Computed values

Experimentally, unstrained KTaO3 (Pm-3m) has a volume of 12.69 Å³/atom (298 K, diffraction).
Q: What does PBEsol give for cubic potassium metatantalate (uniaxial strain ∥ [001]: -1.5%)?
A: The atomic volume is 12.6 Å3/atom.

Q: What does r2SCAN give for AlTaC2 in R-3m?
A: The lowest optical phonon frequency at Γ (imaginary shown as negative) is 110.0 cm⁻¹, the phonon-induced electrical resistivity parallel to the basal plane at 300 K is 25.97 micro-ohm cm, the phonon contribution to the c-axis resistivity at 300 K is 32.57 micro-ohm cm, the λ_ep is 0.559 and the electron mean free path at 300 K is 7.721 nm.